PdAuF₆ (P2₁/c, No. 14) / r2SCAN+rVV10 / total magnetic moment per atom: 0.00 Bohr magnetons per atom
double perovskite Bi₂NiMnO₆ (P2₁/c, No. 14) / r2SCAN+U / total magnetic moment per atom: 0.50 Bohr magnetons per atom; vs experiment: Bi2NiMnO6 (C2): saturation moment per atom 0.4 μB (bulk)
Ni(NH₃)₂Cl₂ (C2/m, No. 12) / r2SCAN+U+rVV10 / total magnetic moment per atom: 0.00 Bohr magnetons per atom
NaGdZn₆Ni₁₂O₃₂ (Cm, No. 8) / r2SCAN+U (remark: the magnetic order is undecided) / total magnetic moment per atom: 0.13 Bohr magnetons per atom
ReMo₂Mn (F4̄3m, No. 216) / DFT (PBEsol) (remark: not the ground state) / total magnetic moment per atom: 0.50 Bohr magnetons per atom
Ba₄CaIr₃O₁₂ (C2/m, No. 12) / r2SCAN meta-GGA / total magnetic moment per atom: 0.00 Bohr magnetons per atom
Al₂AmBr₈ (P2/c, No. 13) / r2SCAN+rVV10 / total magnetic moment per atom: 0.64 Bohr magnetons per atom
La4NiZn (P21/m) / r2SCAN meta-GGA / total magnetic moment per atom: 0.06 Bohr magnetons per atom
Zr2Au (I4/mmm) / r2SCAN meta-GGA / total magnetic moment per atom: 0.00 Bohr magnetons per atom
monoclinic KYbW₂O₈ / HSE06+D3 / total magnetic moment per atom: 0.08 Bohr magnetons per atom
half-Heusler GdPtBi / r2SCAN+rVV10 / total magnetic moment per atom: 0.00 Bohr magnetons per atom; vs experiment: saturation moment per atom 2.167 μB (single crystal, in a saturating field, 1.4 K, high-field magnetisation)
Ba2La2Co4O11 (P2/m) / r2SCAN+U / total magnetic moment per atom: 0.00 Bohr magnetons per atom
CoPtZn₂ (P4/mmm, No. 123) / r2SCAN meta-GGA / total magnetic moment per atom: 0.00 Bohr magnetons per atom
V₃Mn₂ReCo₃Pt₃ (P1̄, No. 2) / optPBE-vdW (remark: doubtful) / total magnetic moment per atom: 0.26 Bohr magnetons per atom
YCo₂P₂ (I4/mmm, No. 139), -0.8% biaxial strain in the (100) plane / DFT (PBEsol) / total magnetic moment per atom: 0.23 Bohr magnetons per atom
Cu₂InGaTe₂Se₂ (C2, No. 5) / r2SCAN+rVV10 / total magnetic moment per atom: 0.00 Bohr magnetons per atom